Simulation summary

In experiments on EuIn2P2 (P63/mmc), the net moment is 1.41 μB/atom (in a canted ferromagnet, from the saturation magnetisation, on a single crystal). With r2SCAN+rVV10, we obtain for EuIn2P2 [P63/mmc] a net magnetic moment μ of 1.40 Bohr magnetons per atom. Calculations on RhAgTe4 [No. 14] with r2SCAN+rVV10 yield a net magnetic moment μ of 0.00 Bohr magnetons per atom. Calculations on Li2CrVP2O10H2 [No. 2] with r2SCAN+U yield a net magnetic moment μ of 0.28 Bohr magnetons per atom. With HSE06 hybrid DFT, we obtain for Sn2Mn3 [No. 62] ((001) in-plane biaxial strain of -1.5%) a net magnetic moment μ of 2.48 Bohr magnetons per atom.